DFT results

formula, symmetry, case, functional, calculated band-gap energy [eV], experimental value
ScCu4Al, No. 216, -, DFT-r2SCAN, 0.00, -
K3GdGe3O8(OH)2, Pnma, -, DFT-r2SCAN, 4.27, -
Y2BeSi2, No. 127, -, DFT-r2SCAN, 0.00, -
Tl6PoO6, R-3, -, DFT-HSE06, 2.09, -
Ga2P3O9F3, P63/m, -, DFT-HSE06, 7.16, -
Cs2MgH4, No. 139, -, DFT-HSE06, 3.99, -
Na2BePbP2, No. 156, (0001) in-plane biaxial strain of -1%, DFT-r2SCAN, 0.53, -
In0.5Sc1.5Ge2O7, No. 12, random substitutional alloy, DFT-HSE06, 5.31, -
MgTaAu2, No. 47, with the lattice vectors of MgTaIr2, HSE03+SOC, 0.00, -
beta′-arsenic telluride, -, -, DFT-HSE06, 0.69, "As2Te3 (monoclinic, C2/m): band gap 1.0 eV (0 K)"
Be2SnGeP2As2, No. 5, -, HISS, 1.67, -
ScAuIn, No. 189, -, DFT-PBEsol, 0.00, -
C20H24As2Cl2O4S4, No. 2, -, DFT-HSE06, 3.26, -
W2SeTe3, No. 6, "two-dimensional crystal, 2 ML", r²SCAN+D3(BJ), 0.00, -
Ta2CoRu5, No. 139, 3 GPa, DFT-r2SCAN, 0.00, -
Ba4Pt, No. 221, (001) in-plane biaxial strain of +0.75%, r²SCAN+rVV10, 0.00, -
Na12LiIn6, No. 148, -, r²SCAN+rVV10, 0.00, -
zinc-blende boron phosphide, -, -, GW (G₀W₀@r²SCAN), 2.15, "band gap 2.0 eV (adamantine, 300 K)"
carbon, No. 69, -, r²SCAN+rVV10, 0.00, C (phase not stated): band gap 5.2 eV
Co2CrSe4, No. 111, -, rVV10+SOC, 0.00, -
Hf2ZrCoIr2Al3, No. 38, -, DFT-r2SCAN, 0.00, -
V4ZnAlC2, No. 187, with the lattice vectors of V4AuAlC2, DFT-PBEsol, 0.00, -
Lu2GeO5, P21/c, -, GW (G₀W₀@r²SCAN), 6.24, -
cubic Ba2BiTaO6, Fm-3m, -, GW (G₀W₀@r²SCAN), 4.10, "Ba2BiTaO6 (R-3): band gap 3.2 eV (film, 40 nm, optical absorption)"